## CrV3 (Fm-3m)
r²SCAN results
lowest zone-center optical phonon frequency (negative if imaginary): 243.8 cm⁻¹
direction-averaged CLTE at 300 K: 7.805 10⁻⁶/K
average Grüneisen parameter at 300 K: 1.616
molar heat capacity at constant pressure and 300 K: 95.72 J/(mol K)
entropy at 298.15 K: 108.56 J/(mol K)

## ordered Sn0.25Si0.75O2 (Pmmm)
GGA-PBEsol results
lowest zone-center optical phonon frequency (negative if imaginary): 133.6 cm⁻¹
mean clamped-ion dielectric constant: 3.757
direction-averaged CLTE at 300 K: 4.873 10⁻⁶/K
average Grüneisen parameter at 300 K: 1.259
molar heat capacity at constant pressure and 300 K: 48.21 J/(mol K)
entropy at 298.15 K: 36.21 J/(mol K)

## GaB4P4Sb (I-4)
PET-OMAD-S (machine-learned potential) results
lowest zone-center optical phonon frequency (negative if imaginary): 158.8 cm⁻¹
direction-averaged CLTE at 300 K: 3.874 10⁻⁶/K
average Grüneisen parameter at 300 K: 0.739
molar heat capacity at constant pressure and 300 K: 174.5 J/(mol K)
entropy at 298.15 K: 156.7 J/(mol K)

## LaVO4 (I41/a), started as C2/c
GGA-PBEsol results
lowest zone-center optical phonon frequency (negative if imaginary): 105.1 cm⁻¹
direction-averaged CLTE at 300 K: 6.754 10⁻⁶/K
average Grüneisen parameter at 300 K: 1.146
molar heat capacity at constant pressure and 300 K: 115.08 J/(mol K)
entropy at 298.15 K: 124.56 J/(mol K)
observed: LaVO4 (P21/c): linear thermal expansion coefficient 9.74 10⁻⁶/K (303 to 1173 K, high-temperature powder XRD)

## AlZrHf2C4 (Pmmm)
GGA-PBEsol results
lowest zone-center optical phonon frequency (negative if imaginary): 126.1 cm⁻¹
direction-averaged CLTE at 300 K: 7.141 10⁻⁶/K
average Grüneisen parameter at 300 K: 1.789
molar heat capacity at constant pressure and 300 K: 156.96 J/(mol K)
entropy at 298.15 K: 153.76 J/(mol K)

## AlCu2Ag (P4/mmm)
GGA-PBEsol results
lowest zone-center optical phonon frequency (negative if imaginary): 88.20 cm⁻¹
direction-averaged CLTE at 300 K: 16.10 10⁻⁶/K
average Grüneisen parameter at 300 K: 2.263
molar heat capacity at constant pressure and 300 K: 98.08 J/(mol K)
entropy at 298.15 K: 138.56 J/(mol K)

## FeAs2 (Pnnm), at 8 GPa
GGA-PBEsol results
lowest zone-center optical phonon frequency (negative if imaginary): 133.1 cm⁻¹
direction-averaged CLTE at 300 K: 6.031 10⁻⁶/K
average Grüneisen parameter at 300 K: 1.351
molar heat capacity at constant pressure and 300 K: 66.72 J/(mol K)
entropy at 298.15 K: 71.85 J/(mol K)
observed: FeAs2 (loellingite, Pnnm) at ambient pressure: standard entropy 80.06 J/(mol K) (298 K); FeAs2 (löllingite, Pnnm) at ambient pressure: heat capacity 74.4 J/(mol K) (natural mineral)

## δ′-NbN, pressurized to 5 GPa
GGA-PBEsol results
lowest zone-center optical phonon frequency (negative if imaginary): 182.6 cm⁻¹
direction-averaged CLTE at 300 K: 4.343 10⁻⁶/K
linear thermal expansion coefficient perpendicular to the c axis at 300 K: 5.735 10⁻⁶/K
linear thermal expansion coefficient parallel to the c axis at 300 K: 1.560 10⁻⁶/K
average Grüneisen parameter at 300 K: 1.613
molar heat capacity at constant pressure and 300 K: 36.64 J/(mol K)
observed: NbN (cubic, Fm-3m) at ambient pressure: linear thermal expansion coefficient 10.1 10⁻⁶/K (293 to 1273 K); NbN (phase not stated) at ambient pressure: linear thermal expansion coefficient 10.1 10⁻⁶/K (293 to 543 K), heat capacity 10.41 cal/(mol K) (293 K)

## Sr2CuO2Cl (R-3m)
PET-OMAD-S (machine-learned potential) results
lowest zone-center optical phonon frequency (negative if imaginary): 58.84 cm⁻¹
direction-averaged CLTE at 300 K: 12.15 10⁻⁶/K
average Grüneisen parameter at 300 K: 1.118
molar heat capacity at constant pressure and 300 K: 133.14 J/(mol K)
entropy at 298.15 K: 183.36 J/(mol K)

## In2GaAs2Sb (I-4m2)
PET-OMAD-S (machine-learned potential) results
lowest zone-center optical phonon frequency (negative if imaginary): 39.92 cm⁻¹
direction-averaged CLTE at 300 K: 5.743 10⁻⁶/K
average Grüneisen parameter at 300 K: 0.607
molar heat capacity at constant pressure and 300 K: 143.52 J/(mol K)
entropy at 298.15 K: 237.78 J/(mol K)

## Hg3BeTe4 (I-42m)
GGA-PBEsol results
lowest zone-center optical phonon frequency (negative if imaginary): 24.53 cm⁻¹
direction-averaged CLTE at 300 K: 6.774 10⁻⁶/K
average Grüneisen parameter at 300 K: 0.733
molar heat capacity at constant pressure and 300 K: 190.08 J/(mol K)
entropy at 298.15 K: 372.40 J/(mol K)

## ZrAl2Ga (I4/mmm)
PET-OMAD-S (machine-learned potential) results
lowest zone-center optical phonon frequency (negative if imaginary): 86.94 cm⁻¹
direction-averaged CLTE at 300 K: 12.27 10⁻⁶/K
linear thermal expansion coefficient perpendicular to the c axis at 300 K: 10.46 10⁻⁶/K
linear thermal expansion coefficient parallel to the c axis at 300 K: 15.89 10⁻⁶/K
average Grüneisen parameter at 300 K: 1.644
molar heat capacity at constant pressure and 300 K: 93.68 J/(mol K)

## MgCaSi (P4/nmm)
GGA-PBEsol results
lowest zone-center optical phonon frequency (negative if imaginary): 139.2 cm⁻¹
direction-averaged CLTE at 300 K: 15.20 10⁻⁶/K
linear thermal expansion coefficient perpendicular to the c axis at 300 K: 16.32 10⁻⁶/K
linear thermal expansion coefficient parallel to the c axis at 300 K: 12.95 10⁻⁶/K
average Grüneisen parameter at 300 K: 1.394
molar heat capacity at constant pressure and 300 K: 70.41 J/(mol K)

## PtPdS2 (Pmmm)
GGA-PBEsol results
lowest zone-center optical phonon frequency (negative if imaginary): 110.7 cm⁻¹
direction-averaged CLTE at 300 K: 3.748 10⁻⁶/K
average Grüneisen parameter at 300 K: 0.686
molar heat capacity at constant pressure and 300 K: 87.00 J/(mol K)
entropy at 298.15 K: 112.20 J/(mol K)

## AlGa2ScN4 (P2/m)
r²SCAN results
lowest zone-center optical phonon frequency (negative if imaginary): 116.6 cm⁻¹
direction-averaged CLTE at 300 K: 9.912 10⁻⁶/K
average Grüneisen parameter at 300 K: 2.211
molar heat capacity at constant pressure and 300 K: 152.88 J/(mol K)
entropy at 298.15 K: 132.40 J/(mol K)

## MoAs2 (C2/m)
r²SCAN results
lowest zone-center optical phonon frequency (negative if imaginary): 141.7 cm⁻¹
direction-averaged CLTE at 300 K: 8.185 10⁻⁶/K
average Grüneisen parameter at 300 K: 1.603
molar heat capacity at constant pressure and 300 K: 70.98 J/(mol K)
entropy at 298.15 K: 87.93 J/(mol K)